DFT results

Q: What does r2SCAN+rVV10 give for KAuH3 (Cmmm, no. 65)?
A: The bulk modulus is 20 GPa.

Task: estimate the r2SCAN meta-GGA result for RhIr3ZnB3 (Pmmm, no. 47).
Answer: bulk modulus 263 GPa

Task: estimate the MACE-MPA-0 (machine-learned potential) result for Mo2As2P (Cm, no. 8).
Answer: bulk modulus 150 GPa

Task: estimate the r2SCAN+rVV10 result for CsK2TaTe4 (Pnma).
Answer: bulk modulus 15 GPa

Q: What does r2SCAN+rVV10 give for Li10PbHg5Sn4Te20 (I222, no. 23)?
A: The bulk modulus is 29 GPa.

Task: estimate the r2SCAN+rVV10 result for Tl2PbHfS4 (C2/c, no. 15).
Answer: bulk modulus 49 GPa

Task: estimate the r2SCAN+U result for cesium manganate (Pnma, no. 62).
Answer: bulk modulus 26 GPa

Task: estimate the r2SCAN+U result for Zn2CrV3O8 (R-3, no. 148).
Answer: bulk modulus 191 GPa

Task: estimate the HSE06 hybrid DFT result for HfIr2Si2 (I4/mmm, no. 139).
Answer: bulk modulus 239 GPa

Task: estimate the r2SCAN, Reuss's bound at 300 K result for hcp hafnium.
Answer: bulk modulus 109 GPa
As measured, it has a bulk modulus of 109 GPa.

Q: What does r2SCAN meta-GGA give for Ti4RhC2Se (P-6m2)?
A: The bulk modulus is 188 GPa.

Q: What does r2SCAN meta-GGA give for Ca2Cu2HfS5 (C2/m, no. 12)?
A: The bulk modulus is 65 GPa.

Task: estimate the r2SCAN+U result for AgMnF4 (P2_1/c, no. 14).
Answer: bulk modulus 60 GPa

Q: What does r2SCAN meta-GGA give for Ge3SnO8 (P2/m)?
A: The bulk modulus is 241 GPa.

Task: estimate the r2SCAN meta-GGA result for Sr2Cu2ThS5 (C2/m, no. 12).
Answer: bulk modulus 52 GPa

Task: estimate the r2SCAN meta-GGA result for HfNbC2 (P4/mmm, no. 123).
Answer: bulk modulus 279 GPa

Q: What does r2SCAN+rVV10 give for Sr2AuBi (Fm-3m)?
A: The bulk modulus is 41 GPa.

Task: estimate the r2SCAN+rVV10 result for Sr8AsP5 (I-4, no. 82).
Answer: bulk modulus 44 GPa

Q: What does r2SCAN meta-GGA give for 3R-CaSi2 (R-3m)?
A: The bulk modulus is 67 GPa.

Task: estimate the r2SCAN meta-GGA result for Ba3SrGe2 (P-62m, no. 189).
Answer: bulk modulus 26 GPa

Task: estimate the r2SCAN meta-GGA result for Hf3Fe2Cu (P4/mmm).
Answer: bulk modulus 138 GPa

Q: What does r2SCAN meta-GGA give for YZn8Co15S32 (R-3m, no. 166)?
A: The bulk modulus is 111 GPa.

Task: estimate the r2SCAN meta-GGA result for SrGe2O5 (C2/c).
Answer: bulk modulus 55 GPa

Task: estimate the r2SCAN+rVV10 result for Rb2SnAs2O6 (R-3m).
Answer: bulk modulus 72 GPa

Q: What does HSE06 hybrid DFT give for Ba2ZnPb (Fm-3m)?
A: The bulk modulus is 24 GPa.

Task: estimate the r2SCAN meta-GGA result for Sr2MgGe2O7 (P-421m).
Answer: bulk modulus 84 GPa

Task: estimate the r2SCAN meta-GGA result for VWMo6 (Cmmm).
Answer: bulk modulus 270 GPa

Q: What does r2SCAN meta-GGA give for Sr2TiRuO6 (P4/mmm, no. 123)?
A: The bulk modulus is 192 GPa.

Task: estimate the r2SCAN meta-GGA result for Cd3BeSe4 (P-43m, no. 215).
Answer: bulk modulus 57 GPa

Task: estimate the r2SCAN meta-GGA result for SrYScO4 (Pnma, no. 62).
Answer: bulk modulus 132 GPa

Q: What does r2SCAN meta-GGA give for ZrNiZn5 (P4/mmm, no. 123)?
A: The bulk modulus is 109 GPa.

Task: estimate the r2SCAN meta-GGA result for Pt2NiAl (P4/mmm).
Answer: bulk modulus 229 GPa